Calculated properties

## GaMn6ZrSi5 in P-6m2, no. 187
HSE06 results
remark: doubtful
mean atomic volume: 15 Å^3/atom

## Ga3Mo2Zr4C3 in C2/c, no. 15
r2SCAN results
mean atomic volume: 15 Å^3/atom

## Al3GaFe4 in Im-3m, no. 229
PBEsol results
mean atomic volume: 12 Å^3/atom

## GaIrMg in I4mm, no. 107, +2% biaxial strain in the (001) plane
PET-OMat-S (machine-learned potential) results
mean atomic volume: 16 Å^3/atom

## calcium perrhenate in P-3m1, no. 164
LDA results
remark: doubtful: it relaxed to a cell whose proportions differ from the given one's by over 8%
mean atomic volume: 14 Å^3/atom

## Hg3PbSSe3 in P3m1, no. 156, -1.5% biaxial strain in the (0001) plane
vdW-DF3-opt2 results
mean atomic volume: 31 Å^3/atom

## Sn2V3Ti3 in R32, no. 155
r2SCAN results
mean atomic volume: 17 Å^3/atom

## CuSr2O2Br2 in I4/mmm, no. 139
HSE06 results
mean atomic volume: 21 Å^3/atom
lab value: volume = 19.50 Å³/atom (diffraction)

## NiRu2Al3 in Cmmm
r2SCAN results
mean atomic volume: 13 Å^3/atom

## Hg3CdSTe3 in Amm2, no. 38, +1% biaxial strain in the (001) plane
PBEsol results
mean atomic volume: 32 Å^3/atom

## Tl2VF4 in I4/mmm, no. 139, +2.4% biaxial strain in the (001) plane
r2SCAN results
mean atomic volume: 18 Å^3/atom

## Ru2VTi3Si4 in Amm2, no. 38, +3% uniaxial strain along [010]
PBEsol results
mean atomic volume: 14 Å^3/atom

## Os2K4O9 in C2, no. 5
r2SCAN results
mean atomic volume: 17 Å^3/atom

## Hg2Tl3Cl7 in I4/mmm, no. 139
r²SCAN+rVV10 results
mean atomic volume: 29 Å^3/atom

## AlNaCs2As2 in Ibam, no. 72
r²SCAN+rVV10 results
mean atomic volume: 30 Å^3/atom

## Zn3CdSe3Te in Cm, no. 8
HSE06 results
mean atomic volume: 26 Å^3/atom

## Cu3GeSeS3 in Cm
r2SCAN results
mean atomic volume: 19 Å^3/atom

## InMnRh2 in Fm-3m, no. 225
r2SCAN results
mean atomic volume: 15 Å^3/atom

## IrYRa2O6 in Fm-3m, no. 225
r2SCAN results
mean atomic volume: 15 Å^3/atom

## ZnFe in P4/mmm, no. 123
r2SCAN results
mean atomic volume: 13 Å^3/atom

## BYNO in Fm-3m, no. 225
r²SCANh results
mean atomic volume: 15 Å^3/atom
lab value: volume = 14.99 Å³/atom (diffraction)

## Pt4ZrHfTi2La2 in C222, no. 21
r2SCAN results
mean atomic volume: 22 Å^3/atom

## MnP-type tungsten phosphide in Pnma, no. 62
r2SCAN results
mean atomic volume: 15 Å^3/atom
lab value: volume = 14.39 Å³/atom (diffraction)

## Co3Ca in R-3m, no. 166
r2SCAN results
mean atomic volume: 15 Å^3/atom

## InAg2Hf in F-43m, no. 216
PET-OMAD-S (machine-learned potential) results
mean atomic volume: 19 Å^3/atom

## RhZr3Hf2 in R-3m, no. 166
r2SCAN results
mean atomic volume: 21 Å^3/atom

## thortveitite (scandium disilicate), at 10 GPa
rSCAN results
mean atomic volume: 11 Å^3/atom
lab value: Sc2Si2O7 (C2/m) at ambient pressure: volume = 11.47 Å³/atom (diffraction)

## VFeSb in F-43m
r2SCAN results
mean atomic volume: 17 Å^3/atom

## Ba2MnB2O6 in C2/m, no. 12
r²SCAN+U results
mean atomic volume: 13 Å^3/atom

## ZrTi3S3Se5 in Cm, no. 8, at 8 GPa
GFN1-xTB (tight binding) results
remark: doubtful: it relaxed to a cell whose proportions differ from the given one's by over 8%
mean atomic volume: 17 Å^3/atom

## GaIn4Sb4As in I-4m2, no. 119
mBEEF results
mean atomic volume: 32 Å^3/atom

## Al2Sr5Si7 in C2/m, no. 12
r2SCAN results
mean atomic volume: 25 Å^3/atom